First-principles data

Calculations on Hf2PdSi2 in Immm with SevenNet-0 (machine-learned potential) (remark: without LO-TO splitting) yield a top optical phonon of 432 cm⁻¹. With r²SCAN, we obtain for Ba3Sn2O7 in I4/mmm (remark: without LO-TO splitting) a top optical phonon of 658 cm⁻¹. Calculations on chalcopyrite MgSiN2 ((001) in-plane biaxial strain of +2.4%, no out-of-plane cell relaxation) with GGA-PBEsol (remark: without LO-TO splitting) yield a top optical phonon of 828 cm⁻¹. Measurements on unstrained MgSiN2 (wurtzite-derived orthorhombic, Pna21) find a highest zone-centre phonon of 1026 cm⁻¹ (powder, Raman). Calculations on ferroelectric RDP (RbH2PO4) with r²SCAN (remark: without LO-TO splitting) yield a top optical phonon of 2629 cm⁻¹.